First-principles data

| compound | symmetry | system | method | remark | result | observed |
|---|---|---|---|---|---|---|
| Rb2InTiBr6 | P21/c, monoclinic | - | r2SCAN+U+rVV10 | - | total magnetic moment per atom 0.0 μ_B/atom | - |
| AgZn3InS5 | P1, triclinic | H at an interstitial site, at the chemical potential limit most favorable to the defect | r2SCAN with HSE06 band edges | - | E_f(q = +1, EF = E_VBM) 0.00 eV; E_f(q = -1, EF = E_VBM) 3.88 eV | - |
| NiSi2(111) contact to Si(111) in the type-B epitaxial orientation, with bismuth substituted for silicon at the interface | - | sheet concentration of 1.95×10¹⁴ atoms/cm² | r2SCAN | a nearly equal site gives another shift; an idealized interface; this method failed its lab check | electron Schottky barrier height 0.34 eV; hole barrier height 0.44 eV | - |
| wurtzite-derived CdGeN2 | - | self-localized hole | r2SCAN | no self-trapped carrier was found | polaron binding energy 0.00 eV | - |
| Tl3Cr2PuSe6 | C2/m, monoclinic | - | HSE06 | - | computed bandgap Eg for a single spin orientation 1.00 eV | - |
| Sc2Pd3Sn2 | R3m, rhombohedral | - | r2SCAN | - | shear elastic modulus 36.5 GPa; Young's modulus E 99.3 GPa; negative ratio of transverse to axial strain 0.36; calculated density 8.00 g/cc; bulk modulus (K) 117 GPa; AU 1.2 | - |
| RhSnS | P21/c, monoclinic | - | r2SCAN | - | shortest Rh–S distance 2.34 Å; shortest Sn–S distance 2.61 Å | - |
| CuIn4SbS8 | R3m, rhombohedral | - | HSE06+SOC | - | intrinsic σ/τ at 300 K 0.0040 ×10¹⁸ per Ω m s; intrinsic σ/τ at 600 K 0.29 ×10¹⁸ per Ω m s; intrinsic σ/τ at 900 K 1.3 ×10¹⁸ per Ω m s | - |
| Ca(OH)Br | P63mc, hexagonal | - | r2SCAN | - | energy above hull (E_hull) 0.0 meV atom⁻¹; cohesive energy per atom 4.33 eV per atom; calculated density 3.28 g/cc | - |
| Sc8Fe2Au | C2/m, monoclinic | - | r2SCAN | - | electronic DOS at the Fermi energy 0.68 per eV per atom | - |
| Sr2Ca2Ag15 | R-3m, rhombohedral | - | r2SCAN | - | energy width ΔE of the hyperbolic window 0.00 eV; ⟨ε2^inter⟩ (800–2500 nm) 36 | - |
| In2BrCl | P4/mmm, tetragonal | (1+1) SL | TASK | - | hole effective mass (harmonic mean over directions) 0.311 m₀ | - |
| Ba6InGe2 | Immm, orthorhombic | - | r2SCAN | - | occupation n_5p per Ba atom 6.0; occupied Ba 5p band centre relative to EF -14.09 eV; occupation n_5s per In atom 1.7; occupied In 5s band centre relative to EF -4.66 eV; occupation n_5p per In atom 3.3; occupied In 5p band centre relative to EF -0.58 eV | - |
| Bi4TaO8Cl | P4/mmm, tetragonal | - | r2SCAN | - | energy separation between the two highest valence bands 0.34 eV | - |
| RhAu5Zn6 | Immm | - | r2SCAN | - | zz component of the Rh electric-field-gradient tensor in its principal axis system 0.78 ×10²¹ V/m² | - |
| Rb2MnBr4 | I4/mmm, tetragonal | - | r2SCAN+U+rVV10 and HSE06 | - | maximum polar LO phonon wavenumber 216 1/cm | - |
| K2AgCu2Cl6 | C2/m | - | r2SCAN+U+rVV10 | - | average volume of potassium atoms by Bader partitioning 22.2 Å^3; average volume of silver atoms by Bader partitioning 17.9 Å^3; average volume of copper atoms by Bader partitioning 15.1 Å^3; average volume of chlorine atoms by Bader partitioning 30.1 Å^3 | - |
| VCuAl2 | P4/mmm | on the lattice of VPtAl2 | LDA (VWN) | - | DOS near EF (about ±0.2 eV) 0.470 states/eV per atom; mean Fermi speed 3.504 10⁵ m/s | - |
| Hf3Ir2Au3 | P-62m | - | r2SCAN | - | ρλ product along the least favorable axis 25.6 ×10⁻¹⁶ Ω m² | - |
| Zr3C | P3m1, trigonal | - | r2SCAN | - | calculated density 6.26 g/cc; cohesive energy per atom 6.70 eV per atom; density of states at the Fermi level 0.54 per eV per atom | - |
| EuV2PoO8 | I-4m2, tetragonal | - | r2SCAN | - | shortest V–O distance 1.72 Å; shortest Po–O distance 2.32 Å; shortest Eu–O distance 2.39 Å | - |
| cubic CsCdCl3 | Pm-3m, cubic | - | HSE06 | - | formation energy from the elements -1.6 eV per atom | CsCdCl3 (6-layer polytype, P63/mmc): formation enthalpy -873 kJ/mol (powder, 298.1 K, solution calorimetry) |
| K2TlGaI4 | P2/m | - | r2SCAN+rVV10 | - | zz component of the Tl electric-field-gradient tensor in its principal axis system -1.15 ×10²¹ V/m²; thallium electric field gradient (EFG) asymmetry parameter 0.74; zz component of the Ga electric-field-gradient tensor in its principal axis system 0.157 ×10²¹ V/m²; gallium electric field gradient (EFG) asymmetry parameter 0.34; magnitude of the Ga quadrupole coupling constant 0.651 MHz; highest NQR transition frequency for Ga 0.331 MHz | - |
| Li2SiS3 | Cmc21, orthorhombic | - | r2SCAN+rVV10 | - | computed band gap Eg 3.4 eV | - |